DFT results

## tungsten mononitride (WN) (No. 8)
DFT-r2SCAN results
volume per atom: 11 Å³ per atom
observed: WN (P-6m2): volume = 10.23 Å³/atom (diffraction)

## Sr₂PdO₃ (001) (Immm) covered by barium trisulfide (101) (P4̄2₁m)
r2SCAN+rVV10 with HSE06 band edges results
barrier height for holes going from BaS₃ to Sr₂PdO₃: -0.393 eV
barrier height for electrons going from Sr₂PdO₃ to BaS₃: 0.0290 eV

## LiNiAl₂ (No. 225)
DFT-PBEsol results
intrinsic resistivity at 300 K: 5 μΩ·cm

## Zr2Pt2GeSi (R3m)
DFT-PBEsol results
Debye temperature (elastic): 325.1 K

## La2Ru5Si4 (Fmmm)
DFT-r2SCAN results
remark: metallic, and in good metals electrons carry most of the heat
B/G: 1.85
speed of sound (longitudinal): 5.93 km/s
transverse wave speed cT: 3.32 km/s
mean sound speed: 3.70 km/s
T_Debye: 423 K
minimum phonon thermal conductivity: 1.0 W/m·K

## TiNb₂Ge₆ (No. 21)
DFT-r2SCAN results
per-atom electron population of the occupied Ti(3d) states: 3.0
DOS-weighted average of E − EF over occupied Ti 3d states: -1.85 eV
per-atom electron population of the occupied Nb(4d) states: 4.5
DOS-weighted average of E − EF over occupied Nb 4d states: -2.57 eV
per-atom electron population of the occupied Ge(4s) states: 1.4
DOS-weighted average of E − EF over occupied Ge 4s states: -8.70 eV

## Zr3Ni2PdAl3 (P-62m)
DFT-r2SCAN results
ε2^inter(0.5 eV): 25
ε2^inter(0.75 eV): 36
ε2^inter(1 eV): 29
ε2^inter(1.25 eV): 27
ε2^inter(1.5 eV): 26
ε2^inter(2 eV): 29

## Ba₂TiSi₂O₈ (No. 100), P(Si) defect
r2SCAN with HSE06 band edges results
remark: further charges may be stable
N_unpaired (q = +1): 0.00
N_unpaired (q = 0): 1
N_unpaired (q = -1): 0.00

## MnZr3S8 (R-3m)
r2SCAN+rVV10 results
largest local moment: 3.07 Bohr magnetons
μ_0M_s: 0.00 T
lowest energy among non-FM spin configurations, referenced to FM: -9 meV per magnetic atom

## Rb₂Sn₂Te₃ (No. 199)
DFT-r2SCAN results
bulk modulus B: 7 GPa

## NaBaBi (P-62m), at 600 K
r2SCAN+rVV10 results
κ_lat: 0.93 W/m·K
monoisotopic lattice thermal conductivity: 0.93 W/m·K
lattice thermal conductivity at a grain size of 100 nm: 0.77 W/m·K
lattice component of thermal diffusivity: 0.82 mm²/s
ρc_v: 1.13 MJ/(m³ K)
heat-capacity-weighted mean anharmonic linewidth relative to frequency (%): 3.7

## Ti₅TaCo₄ (No. 123)
DFT-r2SCAN results
⟨V_Bader⟩(Ti): 10.3 Å^3
⟨V_Bader⟩(Ta): 22.7 Å^3
⟨V_Bader⟩(Co): 17.0 Å^3

## PdGeS (No. 29)
HSE06 with spin-orbit coupling results
HSE06 direct–fundamental gap difference including SOC: 0.46 eV
HSE06 band gap reduction due to spin-orbit coupling: 0.01 eV

## BeZn₃Se₂Te₂ (No. 25)
DFT-HSE06 results
lowest optical phonon frequency at Γ (imaginary shown as negative): 51.02 1/cm

## NpNi₄Hg (No. 216)
DFT-r2SCAN results
perceptual lightness L*: 80
redness (a*): 1
CIE b*: 2
colour coordinate C* (CIELAB): 2

## monoclinic As2Se3 (P21/c)
r2SCAN and r2SCAN+rVV10 results
static k value: 12
observed: As2Se3 (amorphous): static permittivity = 10.2

## Pt₂Ga₁₃ (No. 2)
DFT-r2SCAN results
per-atom electron population of the occupied Pt(5d) states: 8.9
DOS-weighted average of E − EF over occupied Pt 5d states: -4.43 eV
per-atom electron population of the occupied Ga(4s) states: 1.1
DOS-weighted average of E − EF over occupied Ga 4s states: -6.06 eV
per-atom electron population of the occupied Ga(4p) states: 1.9
DOS-weighted average of E − EF over occupied Ga 4p states: -4.07 eV

## Nb5Pd4P4 (I4/m), (110) surface, ending in Pd over NbP
DFT-r2SCAN results
azimuthally averaged tensile surface stress: 1.2 N/m

## hexagonal gadolinium oxysulfide
DFT-r2SCAN results
per-atom electron population of the occupied Gd(5d) states: 1.4
mean energy of the filled gadolinium 5d states measured from the valence band edge: -2.78 eV
per-atom electron population of the occupied Gd(4f) states: 7.1
mean energy of the filled gadolinium 4f states measured from the valence band edge: -3.06 eV
per-atom electron population of the occupied O(2p) states: 4.8
mean energy of the filled oxygen 2p states measured from the valence band edge: -2.52 eV

## HgZnTe2 (P-4m2)
DFT-r2SCAN results
volume per atom: 32 Å³ per atom

## Pb₆TeO₁₂ (No. 146)
DFT-r2SCAN results
bulk modulus B: 96 GPa

## MgCoCrS₄ (No. 74)
DFT-r2SCAN results
mean atomic spin moment of chromium including its induced spin density: 3 Bohr magnetons

## LaPdPt₂Al₂ (No. 164)
DFT-r2SCAN results
perceptual lightness L*: 83
redness (a*): -3
CIE b*: 9
colour coordinate C* (CIELAB): 9

## Ba2GeTe2S2 (P21/m)
HSE06 with spin–orbit coupling results
Seebeck coefficient at zero doping and 900 K with 1/τ(E) ∝ DOS(E): -95 μV K⁻¹